Computed values

We ran DFT (r2SCAN) on tetragonal Sr-Ca-Y-Rh compound SrCa₂YRh (space group P4/mmm) and found that its average Bader volume of Sr is 32.8 Å³, its average Bader volume of Ca is 19.5 Å³, its average Bader volume of Y is 42.3 Å³ and its average Bader volume of Rh is 61.6 Å³.
When V3GaO6 (space group R3) (on the lattice of ScV3O6) is calculated with DFT (r2SCAN), the average nearest-neighbour interatomic distance is 1.976 Å and the average nearest-neighbor distance at the 6-coordinate Ga site is 2.042 Å.
When monoclinic hafnium molybdenum tin selenide HfMoSn₂Se₈ (space group C2/m) is calculated with optB88-vdW, the calculated bandgap is 0.0 eV.
We ran r²SCAN with HSE06 band edges on Li on Cd's site in Mg6CdZnO8 (space group P4/mmm) (remark: Its formation energy is below zero at every Fermi level, so either the crystal takes up this defect in bulk, or a competing phase that would limit it isn't listed) and found that its E(-1/0) - E_VBM is 0.04 eV and its E_CBM - E(-1/0) is 2.92 eV.
When orthorhombic manganese iron boride MnFeB₂ (space group Pmn2₁) is calculated with DFT (r2SCAN) (remark: metallic, and in good metals electrons carry most of the heat), the Pugh's ductility index (B/G) is 1.26, the longitudinal sound velocity v_L is 8.36 km s⁻¹, the transverse wave speed c_T is 5.20 km s⁻¹, the average sound velocity is 5.73 km s⁻¹, the θ_D is 844 K and the κ_L,min is 2.6 W/m-K.
When trigonal Mg-Pd-Zn compound Mg₇Pd₂Zn (space group P3m1) is calculated with DFT (r2SCAN), the unscreened Drude plasma energy is 6.11 eV, the lowest principal unscreened plasma frequency is 5.73 eV, the lowest-energy plasmon is 10.32 eV, the plasmonic quality factor −ε_1/ε_2 at 633 nm is 0.89, the total solar absorptance of an opaque surface is 20 % and the daylight transmission at 10 nm thickness is 28 %.
When tetragonal Hg₄SSeTe₂ (space group I4̄2m) is calculated with DFT (r2SCAN), the volume is 32 Å^3/atom.
We ran r²SCAN+rVV10 with HSE06 band edges on the tetragonal CuInS₂ (103)/tetragonal CuGaS₂ (103) interface (remark: not checked against measurements) and found that its valence band offset ΔE_v (positive if lower in CuGaS₂) is 0.07 eV and its conduction band offset ΔE_c (positive if lower in CuGaS₂) is -0.93 eV.
We ran DFT (r2SCAN) on tetragonal Ti-V-Pt compound Ti₃VPt₁₂ (space group P4/mmm) and found that its on-site magnetic moment m_V is 1.83 μ_B.
When Na3Bi(AsO4)(BO3) (space group P21/m) is calculated with DFT (r2SCAN), the enthalpy of formation is -1.9 eV/atom.
We ran DFT (r2SCAN) on monoclinic Sc-Hf-Co compound ScHfCo (space group C2/m) and found that its Sc-site V_zz is 0.88 ×10²¹ V/m², its Sc-site field-gradient asymmetry parameter is 0.72, its absolute value of eQV_zz/h at the scandium nucleus is 4.67 MHz, its frequency of the uppermost Sc NQR line is 0.947 MHz, its Hf-site V_zz is 8.16 ×10²¹ V/m² and its Hf-site field-gradient asymmetry parameter is 0.28.
When monoclinic BiGaSe₂Te (space group P2₁/m) (external pressure of 3 GPa) is calculated with r²SCAN+D3(BJ), the lowest ω_opt(Γ) (< 0 if imaginary) is -47.76 1/cm.
When monoclinic Ba₂VO(PO₄)₂ (space group C2/c) is calculated with r²SCAN+U, the average Bader volume of Ba is 24.7 Å³, the average Bader volume of V is 7.8 Å³, the average Bader volume of P is 2.8 Å³ and the average Bader volume of O is 16.4 Å³.
When tetragonal calcium nickel germanide CaNiGe (space group I4₁md) is calculated with DFT (r2SCAN), the 3d-projected local density of states at the Fermi level per eV per calcium atom is 0.25, the 3d-projected local density of states at the Fermi level per eV per nickel atom is 0.62, the 4s-projected local density of states at the Fermi level per eV per germanium atom is 0.021 and the 4p-projected local density of states at the Fermi level per eV per germanium atom is 0.55.
We ran r²SCAN+U on Cs2LiVF6 (space group C2/m) and found that its average spin moment per V atom including induced moments is 2 μ_B.
When monoclinic EuAl₃(BO₃)₄ (space group C2) is calculated with DFT (r2SCAN), the mean vibrational wavenumber of the Eu sublattice is 126 1/cm, the mean vibrational wavenumber of the Al sublattice is 412 1/cm, the mean vibrational wavenumber of the B sublattice is 910 1/cm and the mean vibrational wavenumber of the O sublattice is 546 1/cm.
When hexagonal Y-Co-Mg compound YCo₂Mg₃ (space group P6/mmm) is calculated with DFT (PBEsol), the v_t (polycrystal) is 2.902 km s⁻¹ and the elastic-constant Debye temperature T_D is 367.6 K.
We ran r²SCAN+rVV10 on tetragonal Ga₄Sb₃P (space group I4̄2m) and found that its volume is 26 Å^3/atom.
We ran hybrid DFT (HSE06) on the O 1s core level of ZrCuSiAs-type LaZnAsO and found that its E_B measured from E_VBM is 528.37 eV.
When hexagonal scandium zirconium sulfide ScZrS₂ (space group P6₃/mmc) is calculated with r²SCAN+rVV10, the K_0 is 129 GPa.
We ran hybrid DFT (HSE06) on tetragonal potassium calcium cadmium antimonide K₂CaCdSb₂ (space group P4̄m2) (under uniaxial strain of +2.4% in the [100] direction) and found that its calculated bandgap is 1.2 eV.
We ran DFT (r2SCAN) on Ge3Si6C (space group R3m) and found that its lowest ω_opt(Γ) (< 0 if imaginary) is 66.62 1/cm.
We ran r²SCAN with HSE06 band edges on Ni on Dy's site in DyPS4 (space group I41/acd) (site 8a at 0 0.25 0.38) and found that its ZPL energy for electron capture by the 0 charge state is 2.02 eV, its relaxation energy for electron capture in charge state 0 is 0.69 eV, its average phonon energy for electron capture in charge state 0 is 34 meV, its lower limit of the Huang-Rhys parameter for electron capture at q = 0 is 20.5, its classical electron capture barrier for charge state 0 is 0.63 eV and its luminescence peak if a centre of charge 0 captures an electron radiatively is 1.33 eV.
We ran DFT (r2SCAN) on rhombohedral La-Ru-Rh-Ir compound La₆RuRhIr₂ (space group R3) and found that its interband part of Im ε(ω) at a photon energy of 3 eV is 16 and its interband part of Im ε(ω) at a photon energy of 5 eV is 7.3.
When orthorhombic Co-Ni-Pt-Al compound Co₁₀NiPtAl₄ (space group Imm2) (-4.5% uniaxial deformation along [100], cell otherwise fixed) is calculated with DFT (PBEsol), the net magnetization is 0.8 Bohr magnetons per atom.
When Sc2RuZn2 (space group I4/mmm) is calculated with DFT (r2SCAN), the Sc-site V_zz is 0.52 ×10²¹ V/m², the Sc-site field-gradient asymmetry parameter is 0.00, the absolute value of eQV_zz/h at the scandium nucleus is 2.74 MHz, the frequency of the uppermost Sc NQR line is 0.587 MHz, the Ru-site V_zz is 9.31 ×10²¹ V/m² and the Ru-site field-gradient asymmetry parameter is 0.00.
We ran r²SCAN+rVV10 on triclinic strontium phosphide SrP₁₅ (space group P1̄) and found that its calculated single-layer band gap is 0.00 eV.
When tetragonal lanthanum iron antimonide La₃FeSb (space group P4mm) is calculated with hybrid DFT (HSE06), the electronic density of states near the Fermi level (within about 0.2 eV) is 0.641 states/eV per atom.
When monoclinic lithium calcium actinium selenide LiCa₂AcSe₄ (space group P2/m) is calculated with r²SCAN+rVV10, the number of 6d electrons per actinium atom in filled states is 1.9, the number of 5f electrons per actinium atom in filled states is 0.5, the normalized first moment of the occupied Ac 5f projected density of states about the VBM is -2.27 eV, the number of 4p electrons per selenium atom in filled states is 5.1 and the normalized first moment of the occupied Se 4p projected density of states about the VBM is -1.47 eV.
Experiment gives Bi2Se3 (R-3m) a linear thermal expansion coefficient of 11 10⁻⁶/K (in the basal plane, 270 K, powder X-ray diffraction) and a linear thermal expansion coefficient of 19 10⁻⁶/K (along c, 270 K, powder X-ray diffraction). When rhombohedral Bi2Se3 (space group R-3m) is calculated with r²SCAN+rVV10, the thermal expansion coefficient along the a axis at 300 K is 13.4 ×10⁻⁶ K⁻¹, the coefficient of linear thermal expansion (CLTE) parallel to b at 300 K is 13.4 ×10⁻⁶ K⁻¹ and the α_c(300 K) is 16.7 ×10⁻⁶ K⁻¹.
We ran DFT (r2SCAN) on rhombohedral niobium nitride Nb₃N₂ (space group R3̄c) and found that its K_0 is 287 GPa.
When monoclinic Cs₂Sn₂Sb₂Te (space group C2/m) is calculated with r²SCAN+rVV10, the 5s-projected local density of states at the Fermi level per eV per tin atom is 0.14, the 5p-projected local density of states at the Fermi level per eV per tin atom is 0.12, the 5s-projected local density of states at the Fermi level per eV per antimony atom is 0.007, the 5p-projected local density of states at the Fermi level per eV per antimony atom is 0.52, the 5s-projected local density of states at the Fermi level per eV per tellurium atom is 0.031 and the 5p-projected local density of states at the Fermi level per eV per tellurium atom is 0.049.